First-principles data

r2SCAN run on V [Im-3m] finished: density of states within about 0.2 eV of the Fermi level = 1.663 states/eV per atom, mean Fermi velocity = 4.140 10⁵ m/s, Drude plasma energy (mean over directions) = 8.212 eV, resistivity times mean free path, ρλ (mean over directions) = 3.521 10⁻¹⁶ Ω m²; vs experiment: plasma energy = 5.29 eV (from infrared Drude fit, optical)
PBEsol run on CuAl [P63/mmc] finished: density of states within about 0.2 eV of the Fermi level = 0.320 states/eV per atom, mean Fermi velocity = 7.277 10⁵ m/s, shear modulus (Hill average) = 45.96 GPa, Young's modulus (Hill average) = 122.3 GPa, elastic constant C11 = 164.9 GPa, elastic constant C12 = 101.8 GPa; vs experiment: CuAl (body-centred orthorhombic): Young's modulus = 138 GPa
PW91 run on Ti₃ZrN₄ [Pm3̄m, no. 221] finished: density of states within about 0.2 eV of the Fermi level = 0.442 states/eV per atom
PBE run on WVCS [R3m, no. 160] finished: density of states within about 0.2 eV of the Fermi level = 0.756 states/eV per atom, mean Fermi velocity = 3.505 10⁵ m/s
PBEsol run on WTaCSi [Pmm2] finished: density of states within about 0.2 eV of the Fermi level = 0.410 states/eV per atom, mean Fermi velocity = 4.132 10⁵ m/s, shear modulus (Hill average) = 97.43 GPa, Young's modulus (Hill average) = 258.2 GPa, Drude plasma energy (mean over directions) = 4.268 eV, resistivity times mean free path, ρλ (mean over directions) = 14.65 10⁻¹⁶ Ω m²
r2SCAN run on bcc molybdenum, under an applied pressure of 10 GPa finished: density of states within about 0.2 eV of the Fermi level = 0.558 states/eV per atom, mean Fermi velocity = 8.539 10⁵ m/s, Drude plasma energy (mean over directions) = 9.044 eV, resistivity times mean free path, ρλ (mean over directions) = 5.942 10⁻¹⁶ Ω m²; vs experiment: Mo (Im-3m): product of resistivity and mean free path = 6.2 10⁻¹⁶ Ω m² (film, 295 K, by Fuchs' model, Fuchs-Sondheimer fit of resistivity against thickness); Mo (Im-3m) at ambient pressure: plasma energy = 7.46 eV (by Drude fit to optical constants)
LDA run on epsilon-titanium hydride [I4/mmm, no. 139] finished: density of states within about 0.2 eV of the Fermi level = 0.361 states/eV per atom, mean Fermi velocity = 2.549 10⁵ m/s
PBEsol+D3(BJ) run on L10 AuCu [P4/mmm], +1.5% biaxial strain in the (001) plane finished: density of states within about 0.2 eV of the Fermi level = 0.303 states/eV per atom, mean Fermi velocity = 11.27 10⁵ m/s, mean in-plane stress, positive in tension = 0.997 GPa